* N$_2$SSr$_4$ in #63: r2SCAN meta-GGA gap slope with pressure 25.0 meV/GPa, theoretical gap slope with log volume -1.41 eV, theoretical least direct gap slope with log volume -1.96 eV, hydrostatic bulk modulus 56.4 GPa
* Ba$_2$Ga$_2$O$_6$Sr in #139: r2SCAN meta-GGA shear modulus 54.1 GPa, Young's modulus 140 GPa, Poisson ratio 0.29, density 6.14 g/cm³, hydrostatic bulk modulus 111 GPa, universal anisotropy index 1.6
* O$_6$Ta$_2$Zn in #150: r2SCAN meta-GGA electronic permittivity 5.19, ionic permittivity 35.1, refractive index 2.28, birefringence 0.127, reflectance below the gap 0.152, electronic polarisability 13.9 Å³ per formula unit
* CeNiSnH in Pnma: r2SCAN meta-GGA sizes of spin moments (with spin-orbit coupling, Ce) 0.86 μB
* Ni18MnO20 in I4/mmm: r²SCAN+U shear modulus 102 GPa, Young's modulus 262 GPa
* MoNbO$_4$ in #65: r²SCAN+U gap slope with pressure -17.4 meV/GPa, theoretical gap slope with log volume 3.80 eV, theoretical least direct gap slope with log volume 3.47 eV, log moment slope with log volume 0.32, hydrostatic bulk modulus 218 GPa
* Al$_2$O$_7$Sb$_2$Sr in #155, H$_\text{i}$ center, in the growth that favours it most: r²SCAN with HSE06 band edges (remark: further charges may be stable) formation energy with Fermi level at valence band top (charge +1) -1.33 eV, formation energy with Fermi level at valence band top (charge 0) 1.83 eV, formation energy with Fermi level at valence band top (charge -1) 4.92 eV
* O$_{14}$Tl$_3$V$_5$ in #157, holes: HSE06+SOC Seebeck coefficient at 600 K (doping 1e+18 per cm³) 744 μV/K, Seebeck coefficient at 600 K (doping 1e+19 per cm³) 546 μV/K, Seebeck coefficient at 600 K (doping 1e+20 per cm³) 347 μV/K, Seebeck coefficient at 600 K (doping 1e+21 per cm³) 146 μV/K
* In5Ga2Sn2 in C2/m: r2SCAN meta-GGA states at the Fermi level 0.34 per eV per atom
* LiPbInO4 in Imma: r2SCAN meta-GGA lattice thermal conductivity along a at 300 K by the Boltzmann equation in r2SCAN 7.98 W/(m K), lattice thermal conductivity along b at 300 K by the Boltzmann equation in r2SCAN 8.22 W/(m K), lattice thermal conductivity along c at 300 K by the Boltzmann equation in r2SCAN 7.47 W/(m K), free path beyond which half of the heat is carried at 300 K by the Boltzmann equation in r2SCAN 27.0 nm, mean lattice thermal conductivity with one isotope of each element at 300 K by the Boltzmann equation in r2SCAN 7.91 W/(m K), share of the heat-carrying phonons' scattering that is by four-phonon collisions at 300 K by the Boltzmann equation in r2SCAN 9.4 %
* Cd$_2$STe$_3$Zn$_2$ in #6: Stillinger-Weber (force field) (remark: without LO-TO splitting) highest zone-center phonon frequency 387 cm⁻¹
* CRu$_2$Y$_2$Zn$_2$ in #12: r2SCAN meta-GGA elastic constant (C44) 83.4 GPa, elastic constant (C55) 47.3 GPa, elastic constant (C66) 54.9 GPa, elastic constant (C15) 27.0 GPa, elastic constant (C25) 8.3 GPa, elastic constant (C35) -2.3 GPa
* monoclinic HfO2 in P21/c, C on O's site next to C on O's site: r2SCAN meta-GGA (remark: C_O–C_O(+4) has rearranged away from the named sites; a level of C_O–C_O may be missing) binding energy (positive if they attract) (C_O(+1) + C_O(+3) → C_O–C_O(+4)) 4.13 eV
* CuHfIrZr in #216: r2SCAN meta-GGA elastic constant (C11) 219 GPa, elastic constant (C12) 148 GPa, elastic constant (C44) 48.7 GPa
* PaHSeI in R3m: r²SCAN+rVV10 absorption of a small sphere in water (400 to 700 nm) 1.9 μm²/μm³, absorption of a small sphere in water (700 to 1350 nm) 1.7 μm²/μm³
* Ca2SeS in R-3m, at 600 K: r2SCAN meta-GGA cubic forces at classical thermal displacements percent of harmonic 24, four phonon percent of heat carrying phonons scattering 18, tunnelling percent of conductivity 4
* GeIrTa in #216, -1% biaxial strain in the (110) plane: r2SCAN meta-GGA static dielectric constant 23.7
* AuNi$_4$Sn in #12, on the lattice of Ni4CuSn: r2SCAN meta-GGA (remark: doubtful: the average over energy may be far from the value at the Fermi level itself, and can even change the other way) density of states within about 0.2 eV of the Fermi level 0.763 states/eV per atom
* Br$_4$F$_2$K$_2$U in #12: HSE06 hybrid DFT theoretical band gap 3.37 eV
* Se$_6$Sn$_2$Ti in #162, on the lattice of TiSn2S6: DFT-LDA lowest optical phonon at the zone centre (negative if imaginary) -34.30 cm⁻¹
* SiS2-type BeCl$_2$: r²SCAN+rVV10 field gradient Vzz (Be) -0.026 ×10²¹ V/m², field gradient's asymmetry (Be) 0.13, quadrupole coupling size (Be) 0.033 MHz, highest NQR line (Be) 0.016 MHz, field gradient Vzz (Cl) -10.1 ×10²¹ V/m², field gradient's asymmetry (Cl) 0.01
* AlF$_5$Mn in #71, +2.4% biaxial strain in the (100) plane: DFT (PBEsol) volume 12.6 Å³ per atom [experiment: unstrained AlF5Mn (Cmcm): volume = 12.03 Å³/atom (diffraction)]
* HfZr4N4 in I4/m: r2SCAN meta-GGA states at Fermi level with spin-orbit coupling 0.45 per eV per atom, cohesive energy with spin-orbit coupling 7.02 eV/atom
* Ag$_3$Ga in #187: r2SCAN meta-GGA volume 17.1 Å³ per atom
* Cl$_9$Cs$_3$Pb$_2$Sn in #164: r²SCAN shifted to the HSE06 gap+SOC theoretical onset above band gap 0.18 eV, onset of direct absorption at 10 per μm 2.55 eV, direct absorption at 589 nm 3.0 per μm, efficiency of an ideal solar cell 0.5 μm thick by direct absorption 27.0 %
* MnSbTe in #156, atomically thin sheet, 1 layer: rVV10 cleavage energy 0.71 J/m²
* CLa$_3$Sn in #221: r2SCAN meta-GGA states at the Fermi level per eV per atom of its element (La 5d) 0.62, states at the Fermi level per eV per atom of its element (La 4f) 0.074, states at the Fermi level per eV per atom of its element (Sn 5s) 0.005, states at the Fermi level per eV per atom of its element (Sn 5p) 0.091, states at the Fermi level per eV per atom of its element (C 2p) 0.14
* HgS$_2$Zn in #8, F$_\text{S}$ center, site 2a at 0.67 0 0.52, in the growth that favours it most: r²SCAN with HSE06 band edges formation energy with Fermi level in mid gap 0.57 eV
* AlRh$_6$Si$_4$ in #187: PET-MAD-S 1.6 (machine-learned potential) lowest optical phonon at the zone centre (negative if imaginary) 36.12 cm⁻¹
* tetragonal scheelite BiO$_4$V, +2% biaxial strain in the (001) plane, other dimensions held: evGW@r²SCAN theoretical smallest direct gap 4.226 eV
* In$_3$ScTe$_6$Y$_2$ in #12: r²SCAN+rVV10 mean Bader charge (Y) 1.83 e, mean Bader charge (Sc) 1.68 e, mean Bader charge (In) 0.57 e, mean Bader charge (Te) -1.17 e
* InRh$_4$Ti$_5$ in #123: r2SCAN meta-GGA states at the Fermi level per eV per atom of its element (Ti 3d) 1.04, states at the Fermi level per eV per atom of its element (Rh 4d) 0.42, states at the Fermi level per eV per atom of its element (In 5s) 0.036, states at the Fermi level per eV per atom of its element (In 5p) 0.16